| crystal | space group | system | method | remark | result | observed |
|---|---|---|---|---|---|---|
| BiGeTe3 | C2/m | - | r2SCAN+rVV10 | - | R at λ = 450 nm 65 %; R at λ = 550 nm 67 %; R at λ = 633 nm 66 %; R at λ = 650 nm 65 % | - |
| junction between AlAs1−xPx (x = 0.8125) and AlxGa1−xP (x = 0.5625), pseudomorphic on AlAs0.1875P0.8125(001) | - | - | HSE06 with spin–orbit coupling | - | CBO (second layer relative to the first layer) 0.159 eV; VBO (first layer relative to the second layer) -0.169 eV; calculated E_g(first layer) 2.146 eV; calculated E_g(second layer) 2.136 eV | - |
| ScHBr2 | P63/mmc | - | r²SCAN | - | bulk modulus B_0 24 GPa | - |
| GaAuHf | F-43m | temperature: 600 K | r²SCAN | - | 50% thermal conductivity accumulation frequency 46 1/cm; 90% thermal conductivity accumulation frequency 101 1/cm | - |
| delta-AlO2H | Pmn21 | - | GGA-PBE | - | cell volume per atom 7.3 Å3/atom | volume 7.05 Å³/atom (diffraction) |
| C15H10CdO6 | P2/c | C vacancy, site 4g at 0.24 0.37 0.13, in equilibrium with the phases into which the crystal would decompose | r2SCAN+rVV10 with HSE06 band edges | - | charge-state +1 formation energy (E_F at the VB maximum) 0.69 eV; charge-state 0 formation energy (E_F at the VB maximum) 0.71 eV | - |
| SnCoSb | Pmn21 | - | r²SCAN | - | D(E_F) 0.46 per eV per atom | - |
| Zn2AgNb | P4/mmm | - | r²SCAN | - | shear modulus of elasticity 53.4 GPa; Young's modulus 141 GPa; Poisson's ratio 0.32; ρ_calc 8.77 g/cm^3; bulk modulus 130 GPa; elastic anisotropy index Aᵁ 1.4 | - |
| SrMoF5 | C2/c | - | r2SCAN+U | - | electric field gradient V_zz at Sr -4.55 ×10²¹ V/m²; EFG asymmetry (Sr) 0.78; absolute value of eQV_zz/h at the strontium nucleus 33.6 MHz; highest NQR transition frequency for Sr 5.31 MHz; electric field gradient V_zz at Mo 9.30 ×10²¹ V/m²; EFG asymmetry (Mo) 1 | - |
| CsSrI3 | Cmcm | - | r2SCAN+rVV10 | - | E(VB) − E(VB−1) 0.00 eV | - |
| GaV4C2P | P-6m2 | - | WC | - | calculated electronic band gap 0.00 eV | - |
| interfacial Ti_Ni in NiGe(010)/Ge(001) | - | 1.55 x 10^14 cm^-2 | r²SCAN | the Fermi level reaches a band edge; an idealized interface; this method failed its lab check | electron SBH 0.35 eV; φ_B,p 0.01 eV | - |
| Cr2CaAs2 | I4/mmm | - | r²SCAN | - | R at λ = 450 nm 37 %; R at λ = 550 nm 33 %; R at λ = 633 nm 35 %; R at λ = 650 nm 36 % | - |
| NaPb2BiBr8 | P2/m | - | r2SCAN+rVV10 | - | E above hull 37 meV/atom; cohesive energy of the solid 2.88 eV atom⁻¹; ρ_calc 5.17 g/cm^3; formation energy per atom including spin-orbit coupling -0.986 eV atom⁻¹ | - |
| GaPtTa6 | Pm-3 | - | r²SCAN | - | per-atom electron population of the occupied Ta(5d) states 4.0; tantalum 5d band centre (filled states only, Fermi level at zero) -2.39 eV; per-atom electron population of the occupied Pt(5d) states 8.6; platinum 5d band centre (filled states only, Fermi level at zero) -4.72 eV; per-atom electron population of the occupied Ga(4s) states 1.1; gallium 4s band centre (filled states only, Fermi level at zero) -7.59 eV | - |
| Bi4TlNa (061) | Cmcm | - | r2SCAN+rVV10 | - | vacuum work function 3.76 eV | - |